Formula & Symmetry & expt. & Theory & Result \\
\hline
CrSbSe$_2$ & R-3m & - & r2SCAN & maximum spin moment within an atomic sphere 2.85 Bohr magnetons \\
SrPdPuO$_6$ & P-31c & - & r2SCAN & maximum spin moment within an atomic sphere 2.04 Bohr magnetons \\
FeSb$_2$O$_4$ & P4$_2$/m & FeSb2O4 (P42/mbc): ordered moment 3.8 μB (for Fe, 4.2 K, neutron powder diffraction) & r2SCAN+U & maximum spin moment within an atomic sphere 3.43 Bohr magnetons; energy of the lowest competing magnetic order relative to the lowest altermagnetic order -1.2 meV per magnetic atom \\
KCoRhSe$_3$ & P2$_1$/m & - & r2SCAN & maximum spin moment within an atomic sphere 2.17 Bohr magnetons \\
CsEuInTe3 & Cmcm & - & r2SCAN+rVV10 & maximum spin moment within an atomic sphere 6.86 Bohr magnetons; avg. spin splitting (VBM − 1 eV to VBM) 0.000 eV; splitting between spin-up and spin-down bands averaged over the bottom 1 eV of empty states 0.011 eV; maximum current spin polarization 8 % \\
FeTaO4 & C2/m & FeTaO4 (P42/mnm): ordered moment 2.96 μB (for Fe, 77 K) & r2SCAN+U & maximum spin moment within an atomic sphere 3.92 Bohr magnetons \\
GdCo2CmO6 & Pmc21 & - & r2SCAN+U & maximum spin moment within an atomic sphere 6.86 Bohr magnetons \\
Sc$_3$FeAl$_3$Si$_2$ & P-62m & - & r2SCAN & maximum spin moment within an atomic sphere 1.71 Bohr magnetons \\
Y$_3$Sn$_2$ & P4/mbm & - & r2SCAN & maximum spin moment within an atomic sphere 0.08 Bohr magnetons \\
Y$_5$Tc$_2$O$_{12}$ & C2/m & - & r2SCAN & maximum spin moment within an atomic sphere 0.90 Bohr magnetons \\
Ti$_3$Mn$_4$Si$_4$ & Immm & - & r2SCAN & maximum spin moment within an atomic sphere 2.32 Bohr magnetons; energy of the lowest competing magnetic order relative to the lowest altermagnetic order -92 meV per magnetic atom \\
9R polytype of BaIrO$_3$ & R-3m & - & r2SCAN & maximum spin moment within an atomic sphere 0.26 Bohr magnetons \\
Cu5F8 & C2/m & - & r2SCAN+U & maximum spin moment within an atomic sphere 0.78 Bohr magnetons \\
Y$_5$Co$_2$Zn & I4/mcm & - & r2SCAN & maximum spin moment within an atomic sphere 1.27 Bohr magnetons; avg. spin splitting (VBM − 1 eV to VBM) 0.066 eV; splitting between spin-up and spin-down bands averaged over the bottom 1 eV of empty states 0.039 eV; maximum current spin polarization 23 %; energy of the lowest competing magnetic order relative to the lowest altermagnetic order -30 meV per magnetic atom \\
PdCrSbO$_6$ & P4$_2$nm & - & r2SCAN+U & maximum spin moment within an atomic sphere 2.38 Bohr magnetons; energy of the lowest competing magnetic order relative to the lowest altermagnetic order -3.9 meV per magnetic atom \\
Rb2MnZr2Se6 & C2/m & - & r2SCAN+rVV10 & maximum spin moment within an atomic sphere 4.41 Bohr magnetons \\
Mn2NiPd6 & Fmmm & - & r2SCAN & maximum spin moment within an atomic sphere 4.03 Bohr magnetons \\
Mn$_2$Al & I4/mmm & - & r2SCAN & maximum spin moment within an atomic sphere 3.12 Bohr magnetons \\